Simulation summary

r2SCAN+rVV10 run on C8H8O4Zn (P-1, no. 2) finished: elastic stiffness constant C45 = 1.3 GPa, elastic stiffness constant C46 = -3.8 GPa, elastic stiffness constant C56 = 2.1 GPa
DFT (r2SCAN) run on bismuth vanadium tetraoxide (BiVO4) (P-43m, no. 215) finished: formation enthalpy = -2.00 eV/atom
DFT (PBEsol) run on Pb3CuRu4O14 (R-3m, no. 166) finished: modulus of elasticity in shear = 88 GPa, tensile modulus = 226 GPa
hybrid DFT (HSE06) run on La2Tc3O9 (P-3c1, no. 165) finished: calculated minimum vertical gap between the valence and conduction bands = 2.78 eV, calculated density = 6.64 g/cm^3, ΔE vs. competing phases = 30 meV/atom
DFT (r2SCAN) run on CaAg2Zn3 (P6/mmm, no. 191) finished: K0 = 76 GPa
DFT (r2SCAN) run on Nb3S2 (I4/mmm) finished: resistivity temperature coefficient α at 300 K = 0.37 % per K, resistivity ρ at T = 77 K = 4.3 μΩ-cm, 8 nm wire resistivity at 300 K along the best of three axes = 35 μΩ-cm, current-weighted MFP at 300 K = 5.5 nm, Drude relaxation time at 300 K = 8.7 fs, electronic contribution to the thermal conductivity at 300 K (Wiedemann–Franz law) = 23 W/mK
PET-MAD-S 1.6 (machine-learned potential) run on SrLa2S2F4 (I4/mmm, no. 139), (001) plane strained biaxially by +0.5% finished: wavenumber of the lowest-lying optical phonon at the Brillouin zone centre (negative if imaginary) = 68.28 cm⁻¹
r2SCAN+U run on Mg5VO6 (C2/m, no. 12) finished: average Bader volume of Mg = 4.5 Å³, average Bader volume of V = 9.5 Å³, average Bader volume of O = 13.6 Å³
DFT (r2SCAN) run on LaZn3As3 (Pnma, no. 62), T = 300 K finished: median group velocity vg of the heat carriers in the most thermally resistive direction = 1.7 km/s, median τph (heat carriers, lowest-κ direction) = 10 ps
DFT (r2SCAN) run on Al5C3N (P6_3mc, no. 186) finished: energy above the hull (EAH) = 55 meV/atom, E_coh per atom = 5.54 eV/atom, calculated density = 3.02 g/cm^3; vs experiment: density = 3.039 g/cm³ (X-ray density, X-ray diffraction)
DFT-LDA run on YPd2Zn3 (P6/mmm, no. 191) (remark: doubtful: it includes the strain energy of another functional's geometry) finished: formation enthalpy = -0.64 eV/atom
HSE06+BSE run on zircon-type ZrSiO4, (110)-plane biaxial strain: +2%, cell clamped out of plane finished: binding energy of the lowest Q = 0 exciton = 0.891 eV, lowest optically allowed excitonic transition energy = 5.627 eV, refractive index at 589 nm including excitonic effects = 2.046; vs experiment: unstrained ZrSiO4 (zircon, I41/amd): refractive index = 1.926 (at 589 nm, natural mineral)
DFT (r2SCAN) run on Sr5Cu2N4 (P4/ncc, no. 130) finished: EFG Vzz (Cu) = -12.8 ×10²¹ V/m², copper electric field gradient (EFG) asymmetry parameter = 0.08, magnitude of CQ(Cu) = 68.2 MHz, highest nuclear quadrupole resonance frequency of copper = 34.1 MHz, EFG Vzz (N) = -2.18 ×10²¹ V/m², nitrogen electric field gradient (EFG) asymmetry parameter = 0.43
DFT-LDA run on SrPbSn2O6 (I-42m, no. 121), (100)-plane biaxial strain: +3%, cell clamped out of plane finished: orientationally averaged effective hole mass (harmonic average) = 1.473 m₀
r2SCAN with spin–orbit coupling run on BaAg2TiSe3S (P1, no. 1), negative charge carriers (e⁻) (remark: The undoped crystal's own electrons and holes change the coefficient by 10 μV/K or more up to 10¹⁸ per cm³ at 600 K and up to 10¹⁹ at 900 K, and the second set's often at heavier doping and lower temperature too. Those values, of which some even have their sign reversed, hang on the gap, and on giving electrons and holes the same relaxation time. r2SCAN usually makes a gap too narrow. HSE06 gives these bands a gap of 1.33 eV) finished: peak relaxation-time-normalized power factor at 300 K = 7.3 ×10¹⁰ W/(m K² s), peak relaxation-time-normalized power factor at 600 K = 19 ×10¹⁰ W/(m K² s), peak relaxation-time-normalized power factor at 900 K = 26 ×10¹⁰ W/(m K² s)
r2SCAN+rVV10 run on C15H12F2O2 (P-1, no. 2) finished: mh* (2° from b) = 5.5 m₀
r2SCAN+rVV10 run on C15H16AgN3O3S (P-1), (010) surface, ending in H (out of 3 H) over H, half a plane of C, C, 2 H, H, C, 2 H (out of 3 H) and C finished: shift of the outer H atoms toward the vacuum, relative to the slab midplane = 0.02 Å
r2SCAN+rVV10 run on C12H12Cl2N2Zn (P2_1/m, no. 11) finished: formation enthalpy = -0.21 eV/atom
DFT (PBEsol) run on Cd2Zn3SSe4 (C2, no. 5), (100) surface, 4.6-Å-thick slab finished: surface ionization potential = 6.02 eV
hybrid DFT (HSE06) run on BeTlCl3 (C2/m, no. 12), (110) surface, 20.4-Å-thick slab finished: nearest-neighbor distance averaged over all atoms = 2.238 Å, vertical distance between the film's topmost and bottommost nuclei = 19.17 Å, shortest interatomic distance = 1.945 Å
r2SCAN+rVV10 run on KCdZnBr5 (C2/c, no. 15) finished: n(K 3p) per atom summed over filled states = 6.0, barycentre of the filled part of the K 3p band referenced to the valence band edge Ev = -11.81 eV, n(Cd 4d) per atom summed over filled states = 10, barycentre of the filled part of the Cd 4d band referenced to the valence band edge Ev = -7.04 eV, n(Zn 3d) per atom summed over filled states = 10, barycentre of the filled part of the Zn 3d band referenced to the valence band edge Ev = -5.34 eV
hybrid DFT (HSE06) run on Sc(NH3)Cl3 (P-1, no. 2) finished: calculated band-gap energy = 5.29 eV
DFT (r2SCAN) run on YIr2GaSi (P4/nmm, no. 129) finished: n(Y 4d) per atom summed over filled states = 2.0, occupied Y 4d band centre relative to EF = -3.13 eV, n(Ir 5d) per atom summed over filled states = 8.1, occupied Ir 5d band centre relative to EF = -3.30 eV, n(Ga 4s) per atom summed over filled states = 1.1, occupied Ga 4s band centre relative to EF = -7.27 eV
r2SCAN+rVV10 with HSE06 band edges run on MoTeS on HfS2 (remark: this method failed a lab check: barrier for holes) finished: band offset VBM(HfS2) − VBM(MoTeS) = -0.629 eV
r2SCAN+rVV10 run on K2CdGeBr6 (R3, no. 146) finished: closest Cd–Br contact distance = 2.74 Å, closest Ge–Br contact distance = 2.75 Å, closest K–Br contact distance = 3.24 Å
HSE06 with spin–orbit coupling run on AgInTeSe (Cc, no. 9), hole-type charge carriers finished: peak relaxation-time-normalized power factor at 300 K = 5.2 ×10¹⁰ W/(m K² s), peak relaxation-time-normalized power factor at 600 K = 18 ×10¹⁰ W/(m K² s), peak relaxation-time-normalized power factor at 900 K = 32 ×10¹⁰ W/(m K² s)
DFT (r2SCAN) run on NbRu3P2 (Pmc2_1, no. 26) finished: elastic stiffness constant C11 = 350 GPa, elastic stiffness constant C12 = 222 GPa, elastic stiffness constant C13 = 189 GPa, elastic stiffness constant C22 = 455 GPa, elastic stiffness constant C23 = 191 GPa, elastic stiffness constant C33 = 359 GPa
DFT (r2SCAN) run on Ba2RhO3F (P4/nmm, no. 129) finished: vibrational Helmholtz free energy at 50 K = 44 meV/atom, vibrational Helmholtz free energy at 100 K = 41 meV/atom, vibrational Helmholtz free energy at 200 K = 26 meV/atom, vibrational Helmholtz free energy at 298 K = 1 meV/atom, vibrational Helmholtz free energy at 600 K = -115 meV/atom, vibrational Helmholtz free energy at 1000 K = -328 meV/atom
PET-OMAD-S (machine-learned potential) run on GaNbO4 (I-4), +2% uniaxial strain along [110] finished: V/N = 25.1 Å³/atom; vs experiment: unstrained GaNbO4 (C2): volume = 12.59 Å³/atom (diffraction)
DFT (r2SCAN) run on KCuScS3 (P21/m) finished: imaginary part of the interband dielectric function at 3 eV = 3.4, imaginary part of the interband dielectric function at 5 eV = 5.6
r2SCAN with spin–orbit coupling run on K2CdZrSe4 (P2/m, no. 10) finished: electronic band gap at the r2SCAN+SOC level = 0.81 eV
r2SCAN+rVV10 run on amorphous C89Si11 (3.020 g/cc) (remark: a learned potential made the glass) finished: vibrational specific heat (harmonic, T = 500 K) = 1.15 kJ/(kg K), vibrational specific heat (harmonic, T = 600 K) = 1.30 kJ/(kg K)